Simulation summary

crystal & space group & system & functional & result & experiment \\
\hline
tetragonal Ba$_5$Sn$_3$ & I4/mcm & - & r²SCAN & energy above hull (E$_{hull}$) 16 meV per atom; cohesive energy E$_c$ 3.27 eV/atom; D(E$_F$) 0.21 per eV per atom; unrenormalised electronic heat capacity coefficient 3.92 mJ/(mol K²); density 4.90 g/cm³; energy of formation including the spin-orbit interaction -0.776 eV/atom & - \\
triclinic Mn$_4$Pd$_7$Pt & P$\bar{1}$ & - & r²SCAN & energy above hull (E$_{hull}$) 53 meV per atom; cohesive energy E$_c$ 4.36 eV/atom; D(E$_F$) 0.41 per eV per atom; unrenormalised electronic heat capacity coefficient 11.6 mJ/(mol K²); density 10.77 g/cm³; energy of formation including the spin-orbit interaction -0.416 eV/atom & - \\
trigonal Rb$_3$AgPb$_2$F$_9$ & P$\bar{3}$m1 & - & r²SCAN & energy above hull (E$_{hull}$) 55 meV per atom; cohesive energy E$_c$ 3.68 eV/atom; D(E$_F$) 0.16 per eV per atom; unrenormalised electronic heat capacity coefficient 5.7 mJ/(mol K²); density 5.27 g/cm³; energy of formation including the spin-orbit interaction -2.394 eV/atom & - \\
tetragonal IrCoAl$_2$ & P4/mmm & - & PBEsol+DMFT & Sommerfeld constant 5.460 mJ/(mol K²) & - \\
monoclinic MoAu$_3$P$_2$ & Pm & - & PET-MAD, harmonic, at constant volume, on a structure that the potential relaxed and DFT didn't & harmonic heat capacity at 298 K by a learned potential 137.4 J/(mol K) & - \\
La2Ir2Zn3 & C2/m & - & r²SCAN & energy above hull (E$_{hull}$) 16 meV per atom; cohesive energy E$_c$ 4.39 eV/atom; D(E$_F$) 0.49 per eV per atom; unrenormalised electronic heat capacity coefficient 8.12 mJ/(mol K²); density 10.05 g/cm³; energy of formation including the spin-orbit interaction -0.590 eV/atom & - \\
orthorhombic ZrCoSi & Pnma & - & r²SCAN & energy above hull (E$_{hull}$) 0.0 meV per atom; cohesive energy E$_c$ 5.84 eV/atom; D(E$_F$) 0.45 per eV per atom; unrenormalised electronic heat capacity coefficient 3.18 mJ/(mol K²); density 6.68 g/cm³ & - \\
orthorhombic WRh$_2$ & Pnma & - & r²SCAN, harmonic, at constant volume & lattice specific heat at 298 K in the harmonic approximation (r2SCAN) 70.2 J/(mol K) & - \\
SrCu2Bi2 & P21/m & - & r²SCAN+rVV10 & energy above hull (E$_{hull}$) 107 meV per atom; cohesive energy E$_c$ 3.39 eV/atom; D(E$_F$) 0.30 per eV per atom; unrenormalised electronic heat capacity coefficient 3.60 mJ/(mol K²); density 8.75 g/cm³; energy of formation including the spin-orbit interaction -0.303 eV/atom & - \\
triclinic SrGaS$_3$ & P$\bar{1}$ & - & r²SCAN & C$_V$ at 50 K 36.5 J/(mol K); C$_V$ at 100 K 72.0 J/(mol K); C$_V$ at 200 K 103.0 J/(mol K); C$_V$ at 298 K 113.5 J/(mol K); C$_V$ at 600 K 121.5 J/(mol K); C$_V$ at 1000 K 123.5 J/(mol K) & - \\
hexagonal HfGe$_2$ & P6$_2$22 & - & r²SCAN & energy above hull (E$_{hull}$) 64 meV per atom; cohesive energy E$_c$ 5.12 eV/atom; D(E$_F$) 0.33 per eV per atom; unrenormalised electronic heat capacity coefficient 2.37 mJ/(mol K²); density 10.19 g/cm³; energy of formation including the spin-orbit interaction -0.415 eV/atom & - \\
rhombohedral NiPd$_3$Sb$_8$ & R$\bar{3}$ & - & r²SCAN & energy above hull (E$_{hull}$) 13 meV per atom; cohesive energy E$_c$ 3.40 eV/atom; D(E$_F$) 0.30 per eV per atom; unrenormalised electronic heat capacity coefficient 8.4 mJ/(mol K²); density 8.31 g/cm³; energy of formation including the spin-orbit interaction -0.290 eV/atom & - \\
trigonal V$_3$ICl$_7$ & P3m1 & - & r²SCAN+U+rVV10 & energy above hull (E$_{hull}$) 37 meV per atom; D(E$_F$) 0.31 per eV per atom; unrenormalised electronic heat capacity coefficient 7.9 mJ/(mol K²); density 3.19 g/cm³; energy of formation including the spin-orbit interaction -1.391 eV/atom & - \\
tetragonal Sc$_5$Co$_4$Sb & P4/mmm & - & PBEsol+DMFT & Sommerfeld constant 18.12 mJ/(mol K²) & - \\
Nb2Fe & I4/mcm & - & r²SCAN & energy above hull (E$_{hull}$) 77 meV per atom; cohesive energy E$_c$ 5.79 eV/atom; D(E$_F$) 0.84 per eV per atom; unrenormalised electronic heat capacity coefficient 5.94 mJ/(mol K²); density 8.40 g/cm³ & - \\
tetragonal ScAgS$_2$ & P$\bar{4}$2$_1$m & - & r²SCAN & entropy S at T = 298.15 K 132.92 J/(mol K) & - \\
PdTe2 & Pa-3 & spin-orbit: if heavy & Eliashberg theory (on r²SCAN's linear response, with PBEsol's spin-orbit correction) & superconducting critical temperature T$_c$ (isotropic Migdal–Eliashberg, r2SCAN, with any spin–orbit coupling correction) 4.8 K; anisotropic Eliashberg Tc with the r2SCAN functional (incl. SOC correction, if any) 5.6 K; electron-phonon coupling constant λ 0.83; ω$_{ln}$ 10.4 meV; linear specific heat coefficient γ$_{el}$ (r2SCAN, incl. any SOC correction) 7.44 mJ/(mol K²); clean-limit λ$_L$ (r2SCAN, SOC-corrected where applicable) 98 nm & PdTe2 (P-3m1): electron–phonon coupling constant 0.572 (by McMillan's formula, McMillan equation); PdTe2 (P-3m1): Sommerfeld coefficient 6 mJ/(mol K²) (from 0.4 to 3 K, from the normal state's heat capacity, on a single crystal) \\
paracelsian (BaAl$_2$Si$_2$O$_8$) & - & - & r²SCAN & vibrational entropy S$_{vib}$ at T = 50 K 17 J/(mol K); vibrational entropy S$_{vib}$ at T = 100 K 57 J/(mol K); vibrational entropy S$_{vib}$ at T = 200 K 140 J/(mol K); vibrational entropy S$_{vib}$ at T = 298 K 214 J/(mol K); vibrational entropy S$_{vib}$ at T = 600 K 387 J/(mol K); vibrational entropy S$_{vib}$ at T = 1000 K 538 J/(mol K) & BaAl2Si2O8 (phase not stated): standard entropy 236.8 J/(mol K) (298 K) \\
monoclinic PdAuTeO$_6$ & C2/c & - & r²SCAN & vibrational entropy S$_{vib}$ at T = 50 K 14.4 J/(mol K); vibrational entropy S$_{vib}$ at T = 100 K 46.8 J/(mol K); vibrational entropy S$_{vib}$ at T = 200 K 114.3 J/(mol K); vibrational entropy S$_{vib}$ at T = 298 K 174.6 J/(mol K); vibrational entropy S$_{vib}$ at T = 600 K 307.8 J/(mol K); vibrational entropy S$_{vib}$ at T = 1000 K 417.6 J/(mol K) & - \\
Sr2Ag2BiP & P3m1 & - & r²SCAN+rVV10 & energy above hull (E$_{hull}$) 68 meV per atom; cohesive energy E$_c$ 3.45 eV/atom; D(E$_F$) 0.017 per eV per atom; unrenormalised electronic heat capacity coefficient 0.24 mJ/(mol K²); density 6.63 g/cm³; energy of formation including the spin-orbit interaction -0.724 eV/atom & - \\
cubic ZrFeCo$_4$ & F$\bar{4}$3m & - & r²SCAN & energy above hull (E$_{hull}$) 65 meV per atom; cohesive energy E$_c$ 5.03 eV/atom; D(E$_F$) 0.62 per eV per atom; unrenormalised electronic heat capacity coefficient 8.76 mJ/(mol K²); density 8.32 g/cm³ & - \\
tetragonal NbW$_2$Ir$_3$ & P4/mmm & - & r²SCAN & energy above hull (E$_{hull}$) 62 meV per atom; cohesive energy E$_c$ 7.69 eV/atom; D(E$_F$) 0.53 per eV per atom; unrenormalised electronic heat capacity coefficient 7.50 mJ/(mol K²); density 18.89 g/cm³; energy of formation including the spin-orbit interaction -0.387 eV/atom & - \\
tetragonal MoIr & P4/mmm & - & PBEsol+DMFT & Sommerfeld constant 2.562 mJ/(mol K²) & - \\
orthorhombic Ba$_2$Sc$_2$O$_5$ & Ima2 & - & r²SCAN & C$_V$ at 50 K 37.8 J/(mol K); C$_V$ at 100 K 91.8 J/(mol K); C$_V$ at 200 K 158.4 J/(mol K); C$_V$ at 298 K 187.2 J/(mol K); C$_V$ at 600 K 213.3 J/(mol K); C$_V$ at 1000 K 220.5 J/(mol K) & - \\